DFT results

1. CaCN2 (R-3m, no. 166), absolute temperature 300 K: DFT (r2SCAN) lattice thermal conductivity 16 W/(m K), isotopically pure lattice thermal conductivity 16 W/(m K), lattice thermal conductivity in 100 nm grains 12 W/(m K), lattice thermal diffusivity 8.1 mm²/s, isochoric heat capacity 1.94 MJ/(m³ K), heat capacity weighted anharmonic linewidth percent of frequency 1.3
2. Hg2Ge2As3P (C2, no. 5), absolute temperature 300 K: r2SCAN+rVV10 (remark: metallic, and in good metals electrons carry most of the heat; the lattice part leaves out scattering by electrons, so may be too high) lattice thermal conductivity (a) 1.2 W/(m K), lattice thermal conductivity (b) 1.3 W/(m K), lattice thermal conductivity (c) 1.4 W/(m K)
3. Lu2GeO5 (C2/c, no. 15), absolute temperature 300 K: DFT (r2SCAN) lattice thermal conductivity 2.5 W/(m K), isotopically pure lattice thermal conductivity 2.6 W/(m K), lattice thermal conductivity in 100 nm grains 2.0 W/(m K), lattice thermal diffusivity 1.1 mm²/s, isochoric heat capacity 2.36 MJ/(m³ K), heat capacity weighted anharmonic linewidth percent of frequency 2.3
4. Li3TaO4 (P2/c, no. 13), absolute temperature 300 K: DFT (r2SCAN) lattice thermal conductivity (a) 3.4 W/(m K), lattice thermal conductivity (b) 3.1 W/(m K), lattice thermal conductivity (c) 4.1 W/(m K)
5. ScHfTaO6 (P42nm, no. 102), absolute temperature 600 K: DFT (r2SCAN) lattice thermal conductivity (a) 4.8 W/(m K), lattice thermal conductivity (b) 4.8 W/(m K), lattice thermal conductivity (c) 5.0 W/(m K)
6. SrCo2F6 (P-31m, no. 162), absolute temperature 300 K: r2SCAN+U lattice thermal conductivity (a) 3.9 W/(m K), lattice thermal conductivity (b) 3.9 W/(m K), lattice thermal conductivity (c) 3.1 W/(m K)
7. Mn3Al2Si3O12 (Ia-3d, no. 230), absolute temperature 600 K: r2SCAN+U lattice thermal conductivity 3.0 W/(m K), isotopically pure lattice thermal conductivity 3.0 W/(m K), lattice thermal conductivity in 100 nm grains 2.8 W/(m K), lattice thermal diffusivity 0.81 mm²/s, isochoric heat capacity 3.73 MJ/(m³ K), heat capacity weighted anharmonic linewidth percent of frequency 5.1
8. AgSbO3 (C2/m, no. 12), absolute temperature 300 K: DFT (r2SCAN) lattice thermal conductivity (a) 3.8 W/(m K), lattice thermal conductivity (b) 2.7 W/(m K), lattice thermal conductivity (c) 1.9 W/(m K)
9. GaSbO4 (P21/c, no. 14), absolute temperature 600 K: DFT (r2SCAN) lattice thermal conductivity (a) 8.6 W/(m K), lattice thermal conductivity (b) 7.6 W/(m K), lattice thermal conductivity (c) 9.6 W/(m K)
10. Zn2CrN3 (Cmc21), at 300 K: DFT (r2SCAN) lattice thermal conductivity 24 W/(m K), isotopically pure lattice thermal conductivity 25 W/(m K), lattice thermal conductivity in 100 nm grains 8.6 W/(m K), lattice thermal diffusivity 8.7 mm²/s, isochoric heat capacity 2.77 MJ/(m³ K), heat capacity weighted anharmonic linewidth percent of frequency 1.5
11. GaAlVF6 (P312), at 300 K: r2SCAN+U lattice thermal conductivity (a) 1.9 W/(m K), lattice thermal conductivity (b) 1.9 W/(m K), lattice thermal conductivity (c) 0.60 W/(m K)
12. Ba2TaMoN5 (Cmc21, no. 36), absolute temperature 300 K: DFT (r2SCAN) lattice thermal conductivity (a) 5.7 W/(m K), lattice thermal conductivity (b) 1.5 W/(m K), lattice thermal conductivity (c) 2.0 W/(m K)
13. MnHfSnO6 (P42nm), at 600 K: r2SCAN+U lattice thermal conductivity (a) 7.0 W/(m K), lattice thermal conductivity (b) 7.0 W/(m K), lattice thermal conductivity (c) 6.3 W/(m K)
14. Rb5CuO2Te (P4/mmm, no. 123), absolute temperature 300 K: r2SCAN+rVV10 lattice thermal conductivity 1.1 W/(m K), isotopically pure lattice thermal conductivity 1.1 W/(m K), lattice thermal conductivity in 100 nm grains 0.81 W/(m K), lattice thermal diffusivity 0.87 mm²/s, isochoric heat capacity 1.21 MJ/(m³ K), heat capacity weighted anharmonic linewidth percent of frequency 5.3
15. PtS2 (R-3m, no. 166), absolute temperature 300 K: r2SCAN+rVV10 lattice thermal conductivity 86 W/(m K), isotopically pure lattice thermal conductivity 88 W/(m K), lattice thermal conductivity in 100 nm grains 28 W/(m K), lattice thermal diffusivity 46 mm²/s, isochoric heat capacity 1.88 MJ/(m³ K), heat capacity weighted anharmonic linewidth percent of frequency 0.24; vs experiment: PtS2 (P-3m1): thermal conductivity = 85.6 W/(m K) (film, 4 nm, in the basal plane, 295 K, optothermal Raman)
16. Li2ZnW2O8 (P-1, no. 2), absolute temperature 300 K: DFT (r2SCAN) lattice thermal conductivity (a) 3.5 W/(m K), lattice thermal conductivity (b) 2.9 W/(m K), lattice thermal conductivity (c) 3.0 W/(m K)
17. Ba2MgGa2P4 (C2/m, no. 12), absolute temperature 300 K: DFT (r2SCAN) lattice thermal conductivity (a) 1.3 W/(m K), lattice thermal conductivity (b) 2.6 W/(m K), lattice thermal conductivity (c) 1.4 W/(m K)
18. BiCoSeO6 (P-31c, no. 163), absolute temperature 300 K: r2SCAN+U lattice thermal conductivity (a) 8.7 W/(m K), lattice thermal conductivity (b) 8.7 W/(m K), lattice thermal conductivity (c) 5.8 W/(m K)
19. K2NaInP2 (Ibam), at 300 K: r2SCAN+rVV10 lattice thermal conductivity 2.1 W/(m K), isotopically pure lattice thermal conductivity 2.1 W/(m K), lattice thermal conductivity in 100 nm grains 1.6 W/(m K), lattice thermal diffusivity 1.4 mm²/s, isochoric heat capacity 1.46 MJ/(m³ K), heat capacity weighted anharmonic linewidth percent of frequency 2.2
20. scheelite-type ScVO4 (I41/a, no. 88), absolute temperature 300 K: DFT (r2SCAN) lattice thermal conductivity 5.5 W/(m K), isotopically pure lattice thermal conductivity 5.5 W/(m K), lattice thermal conductivity in 100 nm grains 4.7 W/(m K), lattice thermal diffusivity 1.9 mm²/s, isochoric heat capacity 2.90 MJ/(m³ K), heat capacity weighted anharmonic linewidth percent of frequency 2.5
21. MgZnO2 (R-3m), at 300 K: DFT (r2SCAN) lattice thermal conductivity 11 W/(m K), isotopically pure lattice thermal conductivity 12 W/(m K), lattice thermal conductivity in 100 nm grains 8.1 W/(m K), lattice thermal diffusivity 3.3 mm²/s, isochoric heat capacity 3.47 MJ/(m³ K), heat capacity weighted anharmonic linewidth percent of frequency 2.8
22. MgAgAs-type LuPtSb, absolute temperature 300 K: DFT (r2SCAN) lattice thermal conductivity 7.8 W/(m K), isotopically pure lattice thermal conductivity 7.9 W/(m K), lattice thermal conductivity in 100 nm grains 5.1 W/(m K), lattice thermal diffusivity 4.5 mm²/s, isochoric heat capacity 1.76 MJ/(m³ K), heat capacity weighted anharmonic linewidth percent of frequency 0.69
23. MgBeSe2 (Cm), at 600 K: DFT (r2SCAN) lattice thermal conductivity (a) 7.4 W/(m K), lattice thermal conductivity (b) 9.3 W/(m K), lattice thermal conductivity (c) 7.5 W/(m K)
24. ZnMnWO6 (P42nm, no. 102), absolute temperature 600 K: r2SCAN+U lattice thermal conductivity 3.7 W/(m K), isotopically pure lattice thermal conductivity 3.7 W/(m K), lattice thermal conductivity in 100 nm grains 3.0 W/(m K), lattice thermal diffusivity 1.0 mm²/s, isochoric heat capacity 3.66 MJ/(m³ K), heat capacity weighted anharmonic linewidth percent of frequency 5.0
25. InAl2N3 (Cmc21, no. 36), absolute temperature 300 K: DFT (r2SCAN) lattice thermal conductivity (a) 61 W/(m K), lattice thermal conductivity (b) 65 W/(m K), lattice thermal conductivity (c) 65 W/(m K)
26. CuZn(OH)3Cl (P21/m, no. 11), absolute temperature 300 K: r2SCAN+rVV10 lattice thermal conductivity 4.1 W/(m K), isotopically pure lattice thermal conductivity 4.1 W/(m K), lattice thermal conductivity in 100 nm grains 2.9 W/(m K), lattice thermal diffusivity 1.7 mm²/s, isochoric heat capacity 2.45 MJ/(m³ K)
27. Pt2Al (Pnma, no. 62), absolute temperature 300 K: DFT (r2SCAN) (remark: metallic, and in good metals electrons carry most of the heat; the lattice part leaves out scattering by electrons, so may be too high) lattice thermal conductivity 2.4 W/(m K), isotopically pure lattice thermal conductivity 2.4 W/(m K), lattice thermal conductivity in 100 nm grains 1.9 W/(m K), lattice thermal diffusivity 0.92 mm²/s, isochoric heat capacity 2.66 MJ/(m³ K), heat capacity weighted anharmonic linewidth percent of frequency 2.6
28. InSbSe (Cm, no. 8), absolute temperature 600 K: r2SCAN+rVV10 lattice thermal conductivity (a) 0.46 W/(m K), lattice thermal conductivity (b) 3.0 W/(m K), lattice thermal conductivity (c) 0.90 W/(m K)
29. SrNi2V2O8 (R-3, no. 148), absolute temperature 300 K: r2SCAN+U lattice thermal conductivity (c) 1.3 W/(m K)
30. Hg2Sb2O7 pyrochlore, absolute temperature 300 K: DFT (r2SCAN) lattice thermal conductivity 6.2 W/(m K), isotopically pure lattice thermal conductivity 6.3 W/(m K), lattice thermal conductivity in 100 nm grains 3.8 W/(m K), lattice thermal diffusivity 2.5 mm²/s, isochoric heat capacity 2.54 MJ/(m³ K), heat capacity weighted anharmonic linewidth percent of frequency 1.6
31. KBPO4F (Cc, no. 9), absolute temperature 300 K: DFT (r2SCAN) lattice thermal conductivity 3.0 W/(m K), isotopically pure lattice thermal conductivity 3.1 W/(m K), lattice thermal conductivity in 100 nm grains 2.6 W/(m K), lattice thermal diffusivity 1.5 mm²/s, isochoric heat capacity 1.99 MJ/(m³ K), heat capacity weighted anharmonic linewidth percent of frequency 2.6
32. NiTi2O5 (Cmcm, no. 63), absolute temperature 600 K: r2SCAN+U lattice thermal conductivity (a) 5.0 W/(m K), lattice thermal conductivity (b) 4.5 W/(m K), lattice thermal conductivity (c) 4.4 W/(m K)